Compound, Space group, Case, Theory, Remark, Calculated energy gap [eV], lab value
Ag1.25Cu0.75ZnSiS4, Pc, random alloy, hybrid DFT (HSE06), -, 2.92, -
monoclinic CN4Si3, "Pm, no. 6", -, HISS, -, 2.56, -
cubic Cu3Te, "Pm-3m, no. 221", -, DFT-LDA, -, 0.00, -
LiAgAt2, P3m1, -, hybrid DFT (HSE06), -, 2.28, -
triclinic AgCdCuS2Se2Sn, "P1, no. 1", -, AM05, -, 0.00, -
hexagonal MoN2Zr, "P63/mmc, no. 194", non-spin-polarized, DFT (r2SCAN), -, 0.00, -
monoclinic BiCl6Er, "C2, no. 5", -, HSE06+D3, 4f levels left out, 5.04, -
monoclinic Ca5N6Si2, "C2/c, no. 15", -, r²SCAN+rVV10, -, 2.66, -
orthorhombic Co6IrNi5, "Cmmm, no. 65", "uniaxially strained by +4.5% along [001], zero transverse strain", hybrid DFT (HSE06), -, 0.00, -
cubic CsRbSi4Sr, "P213, no. 198", -, hybrid DFT (HSE06), -, 2.33, -
tetragonal dicopper sulfide, -, -, DD-RSH-CAM with spin-orbit coupling, -, 1.76, "Cu2S (γ): band gap = 1.26 eV (80 K, indirect, converted from CdS, transmission and reflection)"
tetragonal Co2NbSb2V, "P-4m2, no. 115", -, rSCAN, -, 0.00, -
tetragonal Mg4RbTl5, "P4/mmm, no. 123", -, DFT (r2SCAN), -, 0.00, -
RbMnO4, Pnma, -, hybrid DFT (HSE06), -, 3.35, -
tetragonal Cd4S5Sn, "I4/mmm, no. 139", at 1 GPa, hybrid DFT (HSE06), -, 0.00, -
Na4Sc3AlO8, R-3m, -, hybrid DFT (HSE06), -, 5.60, -
tetragonal La7Ni16, "I-42m, no. 121", -, DFT (r2SCAN), -, 0.00, -
melilite-type CdGe2OS6Sr2, -, -, hybrid DFT (HSE06), -, 3.59, "band gap = 3.13 eV (powder, 295 K, diffuse reflectance)"
rhombohedral Cs2K2Sb2Zn, "R-3m, no. 166", -, DFT (r2SCAN), -, 1.37, -
monoclinic ClCsFe3Na2O14P4, "C2/c, no. 15", -, hybrid DFT (HSE06), -, 4.24, -
triclinic C14H28N2O8, "P-1, no. 2", -, hybrid DFT (HSE06), -, 6.54, -
trigonal Cu6La6O17, "P312, no. 149", -, hybrid DFT (HSE06), -, 0.00, -
PbFCl-type strontium chloride fluoride, -, -, AM05, -, 5.87, -
orthorhombic N3VZn2, "Cmc21, no. 36", non-spin-polarized, hybrid DFT (HSE06), -, 2.47, "N3VZn2 (alloy, P63mc): band gap = 2.15 eV (film, optical transmittance edge)"